We ran r2SCAN shifted to the HSE06 gap+SOC on Ca2AgBiS4 (space group Fmm2) and found that its long-wavelength index of refraction is 3.18, its high-frequency dielectric constant is 10.1, its RI at 589 nm is 3.25, its zero-frequency electronic birefringence Δn(0) is 0.351, its Δn at 589 nm is 0.199 and its photon energy hν at the 1 per micron onset of direct absorption is 0.79 eV.
We ran r2SCAN+rVV10 on TlSrBr₂Cl (space group #63) and found that its me* (DOS) is 0.58 m_0, its effective density of states for electrons at T = 300 K is 1.1e+19 cm^-3, its CB1–CB2 separation is 0.88 eV, its hole effective mass mp* is 1.6 m_0, its hole density-of-states effective mass is 1.4 m_0 and its valence-band effective DOS at 300 K is 4.2e+19 cm^-3.
We ran r2SCAN meta-GGA on the ordered GaP₀.₅Sb₀.₅ (110) surface (space group #122) (t_film = 4.1 Å) and found that its calculated smallest direct gap is 1.923 eV.
We ran r2SCAN meta-GGA on iron monoboride (FeB) (space group #141) and found that its d ln M/d ln V is 1.48 and its K is 230 GPa. In the lab, FeB (Pnma) shows a bulk modulus of 248 GPa (powder, X-ray diffraction in a diamond anvil cell to 24 GPa).
When SrMgIn2 (space group Cmcm) is calculated with r2SCAN meta-GGA, the mean Bader atomic volume of strontium is 21.6 Å³, the mean Bader atomic volume of magnesium is 10.2 Å³ and the mean Bader atomic volume of indium is 40.7 Å³.
When Ag₆SnF₁₂ (space group #148) is calculated with r2SCAN meta-GGA (remark: without LO-TO splitting), the top zone-centre optical mode is 558 cm^-1.
When ordered YGa₁.₅Al₁.₅ (space group #47) is calculated with r2SCAN meta-GGA, the Y-site Vzz is -0.64 ×10²¹ V/m² and the yttrium electric field gradient (EFG) asymmetry parameter is 0.73.
We ran r2SCAN meta-GGA on AgGa5Se8 (space group C2) and found that its hole mass 14° off [101] is 0.63 m_0, its hole mass 13° off [10−1] is 1.1 m_0 and its b-axis hole effective mass is 1.4 m_0.
When the Mn₂ZrWO₈ (010) surface (space group #65) (t_film = 10.5 Å) is calculated with HSE06 hybrid DFT (remark: not the ground state), the maximum spin magnetic moment on a single atom is 3.543 μ_B.
When Se vacancy in Mg2P2Se6 (space group R-3) (in the growth that favours it most) is calculated with r2SCAN+rVV10 with HSE06 band edges (remark: further charges may be stable), the ΔHf (EF = E_VBM + Eg/2) is 1.01 eV.
When MgIr₂Al (space group #123) is calculated with r2SCAN meta-GGA, the bare plasma frequency ωpl is 7.19 eV, the √⟨v_F²⟩ is 10.5 ×10⁵ m/s, the interconnect figure of merit ρλ is 10.3 ×10⁻¹⁶ Ω m², the minimum plasma frequency is 7.15 eV, the plasma frequency along the direction where it is highest is 7.26 eV and the resistivity × MFP along the best axis is 10.2 ×10⁻¹⁶ Ω m².
We ran r2SCAN+U on Ba₂NiF₆ (space group #139) and found that its shortest Ni–F distance is 1.94 Å and its shortest Ba–F distance is 2.60 Å.
When Ca₃SeO₆ (space group #148) is calculated with MACE-MPA-0+D3(BJ) (machine-learned potential), the elastic stiffness coefficient c44 is 48.55 GPa, the highest Gamma-point phonon wavenumber of the calculated cell is 683.5 cm^-1, the ν_VRH is 0.310, the vL (polycrystal) is 7.044 km/s, the transverse elastic wave velocity in the polycrystal is 3.699 km/s and the Debye temperature (elastic) is 532.1 K.
We ran r2SCAN meta-GGA on Mg₅Tl₂ (space group #72) and found that its real part of the dielectric function at 633 nm is -30 and its imaginary permittivity ε″ at 633 nm is 33.
We ran r2SCAN+rVV10 on platinum disulfide (PtS₂) (space group #166) and found that its monolayer ionization potential is 6.68 eV, its monolayer electron affinity χ is 4.62 eV, its layer thickness d (between outermost atomic centres) is 2.49 Å, its lattice strain on going from bulk to free-standing monolayer is -0.5 %, its basal spacing of the crystal is 5.33 Å and its minimum interlayer atom–atom distance is 3.38 Å.
We ran r2SCAN shifted to the HSE06 gap on Na₂InPuF₈ (space group #47) and found that its long-wavelength index of refraction is 1.52, its high-frequency dielectric constant is 2.30, its RI at 589 nm is 1.53, its zero-frequency electronic birefringence Δn(0) is 0.040, its Δn at 589 nm is 0.047 and its photon energy hν at the 1 per micron onset of direct absorption is 5.11 eV.
When Tl₄Ce₃PuSe₈ (space group #166) is calculated with r2SCAN+rVV10, the cohesive energy of the solid is 4.51 eV atom⁻¹, the volumetric mass density is 7.14 g/cm3 and the formation energy per atom including spin-orbit coupling is -1.485 eV atom⁻¹.
We ran r2SCAN+SOC on Hg4Te3S (space group P-4m2) (remark: The undoped crystal's own electrons and holes change the coefficient by 10 μV/K or more up to 10¹⁹ per cm³ at 300 K, up to 10²⁰ at 600 K and up to 10²⁰ at 900 K, and the second set's often at heavier doping and lower temperature too. Those values, of which some even have their sign reversed, hang on the gap, and on giving electrons and holes the same relaxation time. r2SCAN usually makes a gap too narrow) and found that its intrinsic a-axis conductivity normalised by the relaxation time τ at 300 K is 0.61 ×10¹⁸ per Ω m s, its intrinsic a-axis conductivity normalised by the relaxation time τ at 600 K is 1.9 ×10¹⁸ per Ω m s, its intrinsic a-axis conductivity normalised by the relaxation time τ at 900 K is 3.6 ×10¹⁸ per Ω m s, its σc/τ (undoped, 300 K) is 0.57 ×10¹⁸ per Ω m s, its σc/τ (undoped, 600 K) is 1.7 ×10¹⁸ per Ω m s and its σc/τ (undoped, 900 K) is 3.0 ×10¹⁸ per Ω m s.
When Al2GeO4 (space group Ama2) (at 300 K) is calculated with r2SCAN meta-GGA, the lattice heat conductivity is 11 W/m-K, the lattice thermal conductivity κ_pure of isotopically pure material is 12 W/m-K, the lattice thermal conductivity at a grain size of 100 nm is 6.7 W/m-K, the phononic thermal diffusivity is 5.5 mm²/s, the constant-volume heat capacity is 2.09 MJ/(m³ K) and the heat-capacity-weighted phonon–phonon linewidth in per cent of frequency is 1.2.
We ran r2SCAN+SOC on FeRh4Zn2Si (space group P4/mmm) and found that its magnetization due to electron spin is 0.51 T.
When Y₈GeSb₄Se₃ (space group #166) is calculated with r2SCAN+rVV10, the electronic density of states N(EF) with SO coupling is 0.24 per eV per atom.
When InAsS₄ (space group #82) is calculated with PET-MAD-S 1.6+D3(BJ) (machine-learned potential), the Hill-averaged shear modulus GH is 12.27 GPa, the VRH Young's modulus is 31.35 GPa, the elastic stiffness coefficient c11 is 36.89 GPa, the elastic stiffness coefficient c12 is 8.81 GPa, the elastic stiffness coefficient c13 is 22.71 GPa and the elastic stiffness coefficient c33 is 35.45 GPa.
When a Cl atom occupying a S lattice site in sodium lutetium sulfide (NaLuS₂) (space group #166) is calculated with r2SCAN with HSE06 band edges (remark: further charges may be stable), the ε(+1/0) − Ev is 3.23 eV and the Ec − ε(+1/0) is 0.05 eV.
We ran r2SCAN+rVV10 on HgCdTeS (space group #26) and found that its E_f is -0.39 eV atom⁻¹.